Computed values

## ordered zinc-blende SiGe, interstitial F (F_i) diffusion, charge state -1
HSE06 hybrid DFT results
3D migration energy barrier Em: 0.93 eV

## Cr1 O10 Si4 (space group P-1, triclinic)
r2SCAN+U results
⟨μ_spin(Cr)⟩ including induced moments: 2 μ_B

## alpha-SnSe (space group Pnma, orthorhombic), after r2SCAN+rVV10 structural relaxation
QSGW results
calculated E_gap: 1.46 eV
observed: band gap 0.92 eV (orthorhombic GeSe-type)

## C4 Si1 Ti1 W2 (space group P3m1, trigonal), biaxial ε∥ = +2%, (0001) plane
r2SCAN meta-GGA results
remark: without LO-TO splitting
highest Γ-point phonon frequency: 687 cm^-1

## Zr71Mo19Si10 metallic glass (at.%)
r2SCAN meta-GGA results
remark: a learned potential made the glass
dens.: 6.851 g/cm³
mean coordination number: 12.253
bond length (mean): 3.103 Å
formation energy per atom (E_form): -0.066 eV per atom

## Ba1 Pt1 S6 Te1 (space group P312, trigonal)
r2SCAN meta-GGA results
V/N: 26.5 Å3/atom

## MgCdTe2 (space group P3m1)
r2SCAN+rVV10 results
electric field gradient Vzz at Mg: 0.103 ×10²¹ V/m²
Mg quadrupolar asymmetry parameter ηQ: 0.00
magnitude of the Mg quadrupole coupling constant: 0.495 MHz
highest Mg NQR frequency: 0.148 MHz
electric field gradient Vzz at Cd: -0.175 ×10²¹ V/m²
Cd quadrupolar asymmetry parameter ηQ: 0.00

## K2Fe2O(C2O4)2Cl2·4H2O (space group Fdd2, orthorhombic)
r2SCAN+U+rVV10 results
critical temperature for antiferromagnetic order: 78 K
MFA critical temperature Tc: 613 K
Curie–Weiss temperature: -621 K
magnon bandwidth: 38 meV
speed of the fastest magnons: 17 km/s
slowest magnon speed: 6.6 km/s

## Ca2 Ge1 Pt3 Si4 (space group P-4m2, tetragonal)
r2SCAN meta-GGA results
occupation n_5d per Pt atom: 9.0
centroid of the occupied Pt 5d PDOS (EF = 0): -4.39 eV
occupation n_4s per Ge atom: 1.5
centroid of the occupied Ge 4s PDOS (EF = 0): -8.77 eV
occupation n_4p per Ge atom: 2.9
centroid of the occupied Ge 4p PDOS (EF = 0): -4.68 eV

## Ba4 H14 Mg3 (space group P-62m, hexagonal)
HSE06 hybrid DFT results
calculated minimum direct band gap: 4.15 eV
calculated Eg^SOC: 3.63 eV

## F6 Ge2 Mn1 (space group C2/c, monoclinic)
r2SCAN+U+rVV10 results
largest local spin moment inside an integration sphere: 4.25 μ_B

## NaBa4B3N6 (space group Im-3m)
r2SCAN meta-GGA results
bulk modulus B0: 68 GPa

## S2 Sc3 (space group R-3m, rhombohedral)
r2SCAN meta-GGA results
net spin moment: 0.17 Bohr magnetons per atom

## B4 O8 Th1 (space group C2/c, monoclinic)
r2SCAN meta-GGA results
rms displacement of Th along the a axis at 298 K: 0.058 Å
u_rms(Th) along b at 298 K: 0.064 Å
298 K rms displacement ⟨u_c²⟩^(1/2) of thorium atoms: 0.056 Å
rms displacement of B along the a axis at 298 K: 0.060 Å
u_rms(B) along b at 298 K: 0.057 Å
298 K rms displacement ⟨u_c²⟩^(1/2) of boron atoms: 0.061 Å

## film of cubic ZrC(100) on rhombohedral Ba2NF(0001)
r2SCAN+rVV10 results
remark: this method failed a lab check: work of separation
work of separation per unit area: 0.92 J m-2

## Sr6As2PN (space group P21/c)
r2SCAN+rVV10 results
electric field gradient Vzz at As: -3.64 ×10²¹ V/m²
As quadrupolar asymmetry parameter ηQ: 0.28
magnitude of the As quadrupole coupling constant: 27.4 MHz
highest As NQR frequency: 13.9 MHz
electric field gradient Vzz at P: 2.25 ×10²¹ V/m²
P quadrupolar asymmetry parameter ηQ: 0.68

## orthorhombic PtO2(100) on tetragonal InGaP2(112) [zincblende (110)]
r2SCAN+rVV10 with HSE06 band edges results
band offset VBM(PtO2) − VBM(InGaP2): -0.548 eV
band offset CBM(PtO2) − CBM(InGaP2): -0.215 eV

## Ca1 Ge3 S4 (space group Pm, monoclinic), biaxial ε∥ = -2.4%, (010) plane
HSE06 hybrid DFT results
calculated E_gap: 0.94 eV

## Pd(001) on In2O3(01−12) (corundum structure)
r2SCAN+rVV10 with HSE06 band edges results
n-type barrier height: 0.340 eV

## Heusler FeCo2Ge (space group Fm-3m, cubic), biaxial ε∥ = +1%, (001) plane
PBEsol+DMFT results
highest long-lived on-site d-electron moment in the paramagnetic (PM) phase: 2.534 μ_B
largest instantaneous d-shell magnetic moment: 2.732 μ_B

## Pd2AuAl (space group P4/mmm)
r2SCAN meta-GGA results
bulk modulus B0: 177 GPa

## Bi1 Cs3 O8 V2 (space group P-3m1, trigonal)
r2SCAN meta-GGA results
bulk modulus B0: 47 GPa

## KYW2O8 (space group C2/c), at 600 K
r2SCAN meta-GGA results
phonon frequency below which 50% of the heat is carried for a grain size of 100 nm: 65 cm^-1
phonon frequency below which 90% of the heat is carried for a grain size of 100 nm: 622 cm^-1

## 6R-PbI2 (space group R-3m)
rev-vdW-DF2 results
lowest optical phonon frequency at Γ (imaginary shown as negative): 60.59 cm^-1
directionally averaged lattice thermal conductivity κL at 300 K: 0.865 W/(m K)
lattice thermal conductivity κ⊥ (normal to c) at 300 K: 1.052 W/(m K)
lattice thermal conductivity κL along c at 300 K: 0.490 W/(m K)
Tr(κL)/3 at 300 K with zero isotopic mass variance: 0.865 W/(m K)

## Ge1 Sc6 Se2 Te3 (space group C2/m, monoclinic)
r2SCAN meta-GGA results
N_3d(EF) of Sc in states/(eV·Sc atom): 0.88
N_4s(EF) of Ge in states/(eV·Ge atom): 0.005
N_4p(EF) of Ge in states/(eV·Ge atom): 0.060
N_5s(EF) of Te in states/(eV·Te atom): 0.004
N_5p(EF) of Te in states/(eV·Te atom): 0.071
N_4p(EF) of Se in states/(eV·Se atom): 0.038

## Ba1 Ca3 Se4(110) slab (space group P4/mmm, tetragonal), 6.1-Å-thick slab
HSE06 hybrid DFT results
surface electron affinity (EA): 1.80 eV

## Au5 Co2 Fe2 Ni3 (space group Cm, monoclinic)
DFT (PBEsol) results
density of states within about 0.4 eV of the Fermi energy: 0.902 states/eV per atom
spin polarisation near the Fermi level: -61.75 %
largest on-site spin moment: 2.914 μ_B
energy relative to the composition-weighted average of FeCoNi4 and FeCoAu4 in their Amm2 forms: 45.38 meV per atom

## LaIr5Si2 (space group Immm)
r2SCAN meta-GGA results
ρλ along the worst axis: 13.7 ×10⁻¹⁶ Ω m²

## Ag2 In2 S3 Se1 (space group C2, monoclinic), In-site Ni, under the most favorable growth conditions for the defect
r2SCAN+rVV10 with HSE06 band edges results
formation energy ΔEf with the Fermi level at the center of the bandgap: 0.96 eV

## Ru1 Te4 W2 (space group P1, triclinic)
r2SCAN+rVV10 results
bulk modulus B0: 48 GPa

## CaTa2O6 (space group P-31m)
HSE06 hybrid DFT results
calculated minimum direct band gap: 5.88 eV

## La1 Pd2 Sn2 (space group P2_1/m, monoclinic)
r2SCAN meta-GGA results
mean net atomic charge of La from Bader analysis: 1.60 e
mean net atomic charge of Pd from Bader analysis: -0.93 e
mean net atomic charge of Sn from Bader analysis: 0.13 e